DFT results

Formula & Symmetry & Method & Result & measured \\
\hline
CaPtInSn & Cmc21 & r²SCAN & Drude plasma frequency 4.20 eV; √⟨v_F²⟩ 7.49 ×10⁵ m/s; figure of merit ρ0λ 22.2 ×10⁻¹⁶ Ω m²; lowest free-carrier plasma energy 3.85 eV; highest plasma frequency ωp in any direction 4.79 eV; resistivity scaling figure of merit ρλ for the best axis 17.1 ×10⁻¹⁶ Ω m² & - \\
layered perovskite Sr₂RuO₄ & - & r²SCAN & Drude plasma frequency 2.50 eV; √⟨v_F²⟩ 3.94 ×10⁵ m/s; figure of merit ρ0λ 33.0 ×10⁻¹⁶ Ω m²; lowest free-carrier plasma energy 0.53 eV; highest plasma frequency ωp in any direction 3.04 eV; resistivity scaling figure of merit ρλ for the best axis 22.5 ×10⁻¹⁶ Ω m² & plasma energy 3.4 eV (in the basal plane, 290 K, reflectivity and ellipsometry) \\
Mg3HfZr12 & P4/mmm & r²SCAN & Drude plasma frequency 2.41 eV; √⟨v_F²⟩ 2.18 ×10⁵ m/s; figure of merit ρ0λ 20.2 ×10⁻¹⁶ Ω m²; lowest free-carrier plasma energy 2.02 eV; highest plasma frequency ωp in any direction 2.59 eV; resistivity scaling figure of merit ρλ for the best axis 17.0 ×10⁻¹⁶ Ω m² & - \\
Cu-Zn compound CuZn₇ & P6̄m2, No. 187 & r²SCAN & Drude plasma frequency 7.76 eV; √⟨v_F²⟩ 14.0 ×10⁵ m/s; figure of merit ρ0λ 11.9 ×10⁻¹⁶ Ω m²; lowest free-carrier plasma energy 7.69 eV; highest plasma frequency ωp in any direction 7.88 eV; resistivity scaling figure of merit ρλ for the best axis 11.6 ×10⁻¹⁶ Ω m² & - \\
Ca₃PaPu₂N₆ (calcium protactinium plutonium nitride) & C2/m, No. 12 & r²SCAN & Drude plasma frequency 0.73 eV; √⟨v_F²⟩ 0.93 ×10⁵ m/s; figure of merit ρ0λ 96.9 ×10⁻¹⁶ Ω m²; lowest free-carrier plasma energy 0.57 eV; highest plasma frequency ωp in any direction 0.97 eV; resistivity scaling figure of merit ρλ for the best axis 59.1 ×10⁻¹⁶ Ω m² & - \\
WIrPt & Imm2 & r²SCAN & Drude plasma frequency 6.37 eV; √⟨v_F²⟩ 6.71 ×10⁵ m/s; figure of merit ρ0λ 8.60 ×10⁻¹⁶ Ω m²; lowest free-carrier plasma energy 3.84 eV; highest plasma frequency ωp in any direction 8.62 eV; resistivity scaling figure of merit ρλ for the best axis 4.64 ×10⁻¹⁶ Ω m² & - \\
LaRu2Sn2B & P4/mmm & r²SCAN & Drude plasma frequency 3.61 eV; √⟨v_F²⟩ 4.99 ×10⁵ m/s; figure of merit ρ0λ 20.2 ×10⁻¹⁶ Ω m²; lowest free-carrier plasma energy 3.20 eV; highest plasma frequency ωp in any direction 4.31 eV; resistivity scaling figure of merit ρλ for the best axis 15.0 ×10⁻¹⁶ Ω m² & - \\
Ca-Mg-Cu compound CaMg₂Cu & Cmcm, No. 63 & r²SCAN & Drude plasma frequency 4.94 eV; √⟨v_F²⟩ 6.50 ×10⁵ m/s; figure of merit ρ0λ 14.3 ×10⁻¹⁶ Ω m²; lowest free-carrier plasma energy 3.96 eV; highest plasma frequency ωp in any direction 5.41 eV; resistivity scaling figure of merit ρλ for the best axis 12.1 ×10⁻¹⁶ Ω m² & - \\
Zr-In-Bi compound Zr₆InBi & Amm2, No. 38 & r²SCAN & Drude plasma frequency 2.63 eV; √⟨v_F²⟩ 3.05 ×10⁵ m/s; figure of merit ρ0λ 22.9 ×10⁻¹⁶ Ω m²; lowest free-carrier plasma energy 2.26 eV; highest plasma frequency ωp in any direction 2.80 eV; resistivity scaling figure of merit ρλ for the best axis 20.3 ×10⁻¹⁶ Ω m² & - \\
Co2Se & Cmcm & r2SCAN+rVV10 & Drude plasma frequency 3.75 eV; √⟨v_F²⟩ 3.38 ×10⁵ m/s; figure of merit ρ0λ 13.6 ×10⁻¹⁶ Ω m²; lowest free-carrier plasma energy 2.17 eV; highest plasma frequency ωp in any direction 4.44 eV; resistivity scaling figure of merit ρλ for the best axis 9.22 ×10⁻¹⁶ Ω m² & - \\
RbTi₂Cl₈ (rubidium titanium chloride) & P1̄, No. 2 & r2SCAN+U+rVV10 & Drude plasma frequency 0.25 eV; √⟨v_F²⟩ 0.22 ×10⁵ m/s; figure of merit ρ0λ 197 ×10⁻¹⁶ Ω m²; lowest free-carrier plasma energy 0.16 eV; highest plasma frequency ωp in any direction 0.32 eV; resistivity scaling figure of merit ρλ for the best axis 125 ×10⁻¹⁶ Ω m² & - \\
LaSn2Te4 & Cmcm & r2SCAN+rVV10 & Drude plasma frequency 2.71 eV; √⟨v_F²⟩ 4.56 ×10⁵ m/s; figure of merit ρ0λ 31.9 ×10⁻¹⁶ Ω m²; lowest free-carrier plasma energy 2.08 eV; highest plasma frequency ωp in any direction 3.63 eV; resistivity scaling figure of merit ρλ for the best axis 18.7 ×10⁻¹⁶ Ω m² & - \\
Nb-Ni-Pt compound NbNi₂Pt₆ & C2/m, No. 12 & r²SCAN & Drude plasma frequency 2.98 eV; √⟨v_F²⟩ 2.75 ×10⁵ m/s; figure of merit ρ0λ 17.1 ×10⁻¹⁶ Ω m²; lowest free-carrier plasma energy 2.59 eV; highest plasma frequency ωp in any direction 3.32 eV; resistivity scaling figure of merit ρλ for the best axis 13.4 ×10⁻¹⁶ Ω m² & - \\
Sc-Au-Ga compound Sc₃Au₂Ga₃ & P6̄2m, No. 189 & r²SCAN & Drude plasma frequency 4.33 eV; √⟨v_F²⟩ 5.48 ×10⁵ m/s; figure of merit ρ0λ 14.9 ×10⁻¹⁶ Ω m²; lowest free-carrier plasma energy 3.20 eV; highest plasma frequency ωp in any direction 5.99 eV; resistivity scaling figure of merit ρλ for the best axis 8.40 ×10⁻¹⁶ Ω m² & - \\
Sr₂AuGa₄Ge₃ (strontium gold gallium germanide) & P4̄m2, No. 115 & r²SCAN & Drude plasma frequency 4.51 eV; √⟨v_F²⟩ 7.26 ×10⁵ m/s; figure of merit ρ0λ 20.3 ×10⁻¹⁶ Ω m²; lowest free-carrier plasma energy 1.54 eV; highest plasma frequency ωp in any direction 5.41 eV; resistivity scaling figure of merit ρλ for the best axis 14.6 ×10⁻¹⁶ Ω m² & - \\
Ca₃Rh₃Ge₈ (calcium rhodium germanide) & C2/m, No. 12 & r²SCAN & Drude plasma frequency 2.94 eV; √⟨v_F²⟩ 4.09 ×10⁵ m/s; figure of merit ρ0λ 25.4 ×10⁻¹⁶ Ω m²; lowest free-carrier plasma energy 2.16 eV; highest plasma frequency ωp in any direction 3.76 eV; resistivity scaling figure of merit ρλ for the best axis 16.3 ×10⁻¹⁶ Ω m² & - \\
Y2Zn3 & Immm & r²SCAN & Drude plasma frequency 4.10 eV; √⟨v_F²⟩ 4.20 ×10⁵ m/s; figure of merit ρ0λ 13.3 ×10⁻¹⁶ Ω m²; lowest free-carrier plasma energy 2.94 eV; highest plasma frequency ωp in any direction 5.15 eV; resistivity scaling figure of merit ρλ for the best axis 8.24 ×10⁻¹⁶ Ω m² & - \\
Ba-Mg-In-Al compound Ba₂MgIn₃Al₄ & P4̄m2, No. 115 & r²SCAN & Drude plasma frequency 3.31 eV; √⟨v_F²⟩ 6.76 ×10⁵ m/s; figure of merit ρ0λ 32.7 ×10⁻¹⁶ Ω m²; lowest free-carrier plasma energy 1.53 eV; highest plasma frequency ωp in any direction 3.91 eV; resistivity scaling figure of merit ρλ for the best axis 24.1 ×10⁻¹⁶ Ω m² & - \\
Pd-Pt-Zn compound PdPt₅Zn₂ & Pbam, No. 55 & r²SCAN & Drude plasma frequency 5.28 eV; √⟨v_F²⟩ 3.91 ×10⁵ m/s; figure of merit ρ0λ 7.86 ×10⁻¹⁶ Ω m²; lowest free-carrier plasma energy 5.02 eV; highest plasma frequency ωp in any direction 5.46 eV; resistivity scaling figure of merit ρλ for the best axis 7.51 ×10⁻¹⁶ Ω m² & - \\
La2Pt4CuP3 & P-4m2 & r²SCAN & Drude plasma frequency 3.55 eV; √⟨v_F²⟩ 4.47 ×10⁵ m/s; figure of merit ρ0λ 18.7 ×10⁻¹⁶ Ω m²; lowest free-carrier plasma energy 1.98 eV; highest plasma frequency ωp in any direction 4.11 eV; resistivity scaling figure of merit ρλ for the best axis 14.1 ×10⁻¹⁶ Ω m² & - \\
Ca3Ni4Sn4 & I-43m & r²SCAN & Drude plasma frequency 2.68 eV; √⟨v_F²⟩ 2.84 ×10⁵ m/s; figure of merit ρ0λ 26.3 ×10⁻¹⁶ Ω m²; transport spin polarization 82 % & - \\
Ca-Cu-Zn compound CaCu₂Zn₁₀ & Fmmm, No. 69 & r²SCAN & Drude plasma frequency 5.89 eV; √⟨v_F²⟩ 7.51 ×10⁵ m/s; figure of merit ρ0λ 11.4 ×10⁻¹⁶ Ω m²; lowest free-carrier plasma energy 5.60 eV; highest plasma frequency ωp in any direction 6.31 eV; resistivity scaling figure of merit ρλ for the best axis 10.6 ×10⁻¹⁶ Ω m² & - \\
La-Pd-Au-Ga compound La₂Pd₄AuGa₃ & P4̄m2, No. 115 & r²SCAN & Drude plasma frequency 4.34 eV; √⟨v_F²⟩ 5.03 ×10⁵ m/s; figure of merit ρ0λ 13.9 ×10⁻¹⁶ Ω m²; lowest free-carrier plasma energy 3.23 eV; highest plasma frequency ωp in any direction 4.80 eV; resistivity scaling figure of merit ρλ for the best axis 11.1 ×10⁻¹⁶ Ω m² & - \\
TiNb₅Sb₂ (titanium niobium antimonide) & P4̄m2, No. 115 & r²SCAN & Drude plasma frequency 2.78 eV; √⟨v_F²⟩ 2.33 ×10⁵ m/s; figure of merit ρ0λ 16.7 ×10⁻¹⁶ Ω m²; lowest free-carrier plasma energy 2.67 eV; highest plasma frequency ωp in any direction 2.98 eV; resistivity scaling figure of merit ρλ for the best axis 14.8 ×10⁻¹⁶ Ω m² & - \\
Sr₂RhN₂ (strontium rhodium nitride) & I4/mmm, No. 139 & r²SCAN & Drude plasma frequency 1.85 eV; √⟨v_F²⟩ 1.87 ×10⁵ m/s; figure of merit ρ0λ 34.5 ×10⁻¹⁶ Ω m²; lowest free-carrier plasma energy 1.72 eV; highest plasma frequency ωp in any direction 2.07 eV; resistivity scaling figure of merit ρλ for the best axis 27.6 ×10⁻¹⁶ Ω m² & - \\
Zr-Pd-Zn compound Zr₂Pd₂Zn & P4/mbm, No. 127 & r²SCAN & Drude plasma frequency 3.67 eV; √⟨v_F²⟩ 3.59 ×10⁵ m/s; figure of merit ρ0λ 14.5 ×10⁻¹⁶ Ω m²; lowest free-carrier plasma energy 3.16 eV; highest plasma frequency ωp in any direction 4.52 eV; resistivity scaling figure of merit ρλ for the best axis 11.0 ×10⁻¹⁶ Ω m² & - \\
Ca-La-Mg compound Ca₂LaMg & P4mm, No. 99 & r²SCAN & Drude plasma frequency 2.21 eV; √⟨v_F²⟩ 2.86 ×10⁵ m/s; figure of merit ρ0λ 32.8 ×10⁻¹⁶ Ω m²; lowest free-carrier plasma energy 1.31 eV; highest plasma frequency ωp in any direction 2.54 eV; resistivity scaling figure of merit ρλ for the best axis 26.1 ×10⁻¹⁶ Ω m² & - \\
Gd₂YMg₃Pd₂Au & Amm2, No. 38 & r²SCAN & Drude plasma frequency 2.46 eV; √⟨v_F²⟩ 2.69 ×10⁵ m/s; figure of merit ρ0λ 24.0 ×10⁻¹⁶ Ω m²; lowest free-carrier plasma energy 2.07 eV; highest plasma frequency ωp in any direction 2.86 eV; resistivity scaling figure of merit ρλ for the best axis 18.2 ×10⁻¹⁶ Ω m² & - \\
Sr-Ca-Ag compound SrCa₂Ag₄ & Immm, No. 71 & r²SCAN & Drude plasma frequency 4.30 eV; √⟨v_F²⟩ 6.59 ×10⁵ m/s; figure of merit ρ0λ 19.0 ×10⁻¹⁶ Ω m²; lowest free-carrier plasma energy 3.56 eV; highest plasma frequency ωp in any direction 4.87 eV; resistivity scaling figure of merit ρλ for the best axis 15.1 ×10⁻¹⁶ Ω m² & - \\
LaSnOTe2 & P4/nmm & r2SCAN+rVV10 & Drude plasma frequency 3.62 eV; √⟨v_F²⟩ 8.63 ×10⁵ m/s; figure of merit ρ0λ 36.6 ×10⁻¹⁶ Ω m²; lowest free-carrier plasma energy 0.22 eV; highest plasma frequency ωp in any direction 4.43 eV; resistivity scaling figure of merit ρλ for the best axis 24.5 ×10⁻¹⁶ Ω m² & - \\
Pd-Ag-Bi compound Pd₅AgBi₂ & I4/mmm, No. 139 & r²SCAN & Drude plasma frequency 4.87 eV; √⟨v_F²⟩ 6.77 ×10⁵ m/s; figure of merit ρ0λ 14.8 ×10⁻¹⁶ Ω m²; lowest free-carrier plasma energy 4.53 eV; highest plasma frequency ωp in any direction 5.03 eV; resistivity scaling figure of merit ρλ for the best axis 14.0 ×10⁻¹⁶ Ω m² & - \\
V4C3 & R-3m & r²SCAN & Drude plasma frequency 2.73 eV; √⟨v_F²⟩ 2.18 ×10⁵ m/s; figure of merit ρ0λ 15.4 ×10⁻¹⁶ Ω m²; lowest free-carrier plasma energy 2.04 eV; highest plasma frequency ωp in any direction 3.02 eV; resistivity scaling figure of merit ρλ for the best axis 13.1 ×10⁻¹⁶ Ω m² & - \\